DFT results

compound & symmetry & system & functional & remark & result & experimental value \\
\hline
non-crystalline indium-gallium-zinc-oxygen (14.3 at.% In, 14.3 at.% Ga, 14.3 at.% Zn and 57.1 at.% O) & - & Ta_In & hybrid DFT (HSE06) & this method failed its lab check; a learned potential made the glass; often metastable; the carrier often lies away from the defect & standard deviation over sites of the +2/0 transition level above the valence band edge 0.20 eV & - \\
Mn2SnSe4 & Pnma, orthorhombic & - & r²SCAN+rVV10 & - & vibrational free energy at 50 K 24 meV/atom; vibrational free energy at 100 K 19 meV/atom; vibrational free energy at 200 K -6 meV/atom; vibrational free energy at 298 K -41 meV/atom; vibrational free energy at 600 K -194 meV/atom; vibrational free energy at 1000 K -456 meV/atom & - \\
TlPb2MnCl8 & P2/m & - & r²SCAN+U+rVV10 & - & V/N 28.5 A^3/atom & - \\
calcite-type FeBO3 & R-3c & - & DFT (r2SCAN) & - & ρ_calc 4.26 g/cm^3; formation energy with respect to competing phases 1 meV/atom; cohesive energy 5.99 eV per atom & density = 4.28 g/cm³ (trigonal, 298 K, X-ray density) \\
Ca4AsPO & I4mm, tetragonal & - & DFT (r2SCAN) & signs depend on the cell's orientation & Pockels coefficient r13 1.39 pm/V; Pockels coefficient r51 0.20 pm/V; Pockels coefficient r33 -0.08 pm/V & - \\
Rb2KGaSb2 & Ibam, orthorhombic & - & r²SCAN+rVV10 & - & V_zz at the Sb nucleus -26.2 ×10²¹ V/m²; Sb-site field-gradient asymmetry parameter 0.34; magnitude of e²qQ/h at the Sb site 344 MHz; highest NQR transition frequency for Sb 101 MHz & - \\
V2MoS6 & C2/m, monoclinic & - & r²SCAN+rVV10 & - & E_exf per unit area 23.2 meV/Å²; E_exf 69 meV/atom; exfoliation energy from a more stable stacking 24.4 meV/Å²; Φ_monolayer 5.83 eV; geometric thickness of one layer (without vdW radii) 3.12 angstrom & - \\
C6H12MnO14P2 & P-1, triclinic & - & r²SCAN+U+rVV10 and HSE06 & - & highest polar LO phonon frequency 3646 cm⁻¹ & - \\
Sc2TiN3 & I4/mmm & - & DFT (r2SCAN) & - & (1/ρ)(dρ/dT) at 300 K 0.45 % per K; electrical resistivity at 77 K 1.5 micro-ohm cm; 8 nm wire resistivity at 300 K along the best of three axes 25 micro-ohm cm; 300 K current-weighted mean free path of conduction electrons 8.4 nm; Drude momentum relaxation time at 300 K 11 fs; electronic thermal conductivity from the Wiedemann–Franz law at 300 K 40 W/(m·K) & - \\
FeCo3B4 & Pm, monoclinic & - & DFT (r2SCAN) & - & elongation of the Wulff shape 1.09; Wulff shape flatness 1.11; relative area of the most exposed facet family in the Wulff construction 34 %; weighted surface energy γ̄ (Wulff shape) 2.51 J/m²; energy of formation for a particle 5 nanometres in size -0.099 eV per atom; equilibrium crystal shape (ECS) sphericity Ψ 0.92 & - \\
InGa2As3 & Cc, monoclinic & neutral Vac_Ga, Wyckoff 4a, (x, y, z) = (0.0, 0.42, -0.0), Ga-rich chemical potentials & r²SCAN+rVV10 & ends as As on Ga's site beside a vacancy of As & formation energy 3.55 eV & - \\
Li5Al4 & P-3m1, trigonal & (01-12)-oriented surface & DFT (r2SCAN) & - & workfunction 3.62 eV & - \\
tetragonal calcium titanate perovskite & - & - & DFT (r2SCAN) & - & magnitude of e²qQ/h at the Ti site 1.82 MHz; highest NQR transition frequency for Ti 0.390 MHz & - \\
NiB on SiGe(110) & - & - & DFT (r2SCAN) & - & γ_int 0.62 J/m² & - \\
In6WO12 & R-3 & - & DFT (r2SCAN) & - & aa component of the lattice thermal conductivity tensor at 300 K (BTE with r2SCAN force constants) 3.10 W/(m·K); κ_lat,b (300 K, BTE, r2SCAN) 3.10 W/(m·K); c-axis phonon thermal conductivity κ_ph at T = 300 K (Boltzmann transport equation, r²SCAN meta-GGA) 4.04 W/(m·K); Λ at κ_cum/κ_L = 0.5 (r2SCAN phonon BTE, 300 K) 39.7 nm; κ_L (avg., isotopically pure, 300 K, r2SCAN-BTE) 3.41 W/(m·K); relative weight of four-phonon processes in the scattering of heat-conducting phonons at 300 K (r2SCAN Boltzmann transport) 6.0 % & - \\
BaPu(PO4)2 & C2/m, monoclinic & - & DFT (r2SCAN) & - & valence band effective density of states N_v at 300 K 6.8e+20 per cm³; energy separation to the next valence band of the same spin 0.17 eV; absolute VBM↑–VBM↓ separation 0.69 eV & - \\
wurtz-stannite copper zinc silicon sulfide & - & at T = 600 K & DFT (r2SCAN) & - & κ_lat 3.4 W/(m·K); lattice thermal conductivity without isotope scattering 3.4 W/(m·K); lattice thermal conductivity at a crystallite size of 100 nm 1.8 W/(m·K); lattice thermal diffusivity (D_lat) 1.5 mm²/s; isochoric heat capacity Cv 2.23 MJ/(m³ K); heat-capacity-weighted relative anharmonic linewidth (% of phonon frequency) 5.3 & - \\
UO3 (uranium trioxide) & P212121, orthorhombic & - & DFT (r2SCAN) & - & calculated E_g^dir 2.306 eV & UO3 (P21): band gap = 2.17 eV (experimental value quoted from Idriss) \\
VRh & Cmmm, orthorhombic & - & DFT (r2SCAN) & - & r.m.s. amplitude of vibration of vanadium parallel to the a axis at 298 K 0.068 angstrom; b-axis RMS displacement of V at 298 K 0.065 angstrom; root mean square atomic displacement (V, ∥ c, 298 K) 0.071 angstrom; r.m.s. amplitude of vibration of rhodium parallel to the a axis at 298 K 0.063 angstrom; b-axis RMS displacement of Rh at 298 K 0.060 angstrom; root mean square atomic displacement (Rh, ∥ c, 298 K) 0.059 angstrom & - \\
WFeRhIr & I-4m2 & - & r²SCAN + spin-orbit coupling & - & orbital magnetic moment of iron with spins along c 0.087 μB; orbital moment of Fe for a-axis magnetisation 0.068 μB & - \\
BaLaZrN3 & P21/m, monoclinic & - & DFT (r2SCAN) & - & electron effective mass m_n* (density of states) 0.93 mₑ; 300 K effective density of conduction-band states N_C 2.3e+19 per cm³; energy offset of the second conduction band from the first 1.04 eV; m_h* 0.90 mₑ; effective hole mass for density of states calculations 1.3 mₑ; valence band effective density of states N_v at 300 K 3.6e+19 per cm³ & - \\
Ca4PrO(BO3)3 (praseodymium calcium oxyborate) & Cm, monoclinic & - & DFT (r2SCAN) & - & main Raman peak position 933 cm⁻¹; Raman peak area percent (strongest line) 12; differential Raman cross section per unit volume of the strongest line 11 ×10⁻⁹ per cm per sr; differential Raman cross section per unit volume summed over all lines 90 ×10⁻⁹ per cm per sr; mean ε_∞ 3.05 & - \\
LaYZn2As2O2 & P4mm, tetragonal & Mg_La, at the chemical potential limit most favorable to the defect & r²SCAN with HSE06 band edges & - & defect formation energy with E_F halfway between the VBM and CBM 0.54 eV & - \\
Rb2NpBr4Cl2 & C2/m, monoclinic & - & r²SCAN+rVV10 shifted to the HSE06 gap & - & n(0) 1.79; ε_inf 3.20; refractive index at 589 nm 1.83; long-wavelength refractive-index anisotropy 0.045; birefringence at 589 nm 0.056; Abbe no. 26 & - \\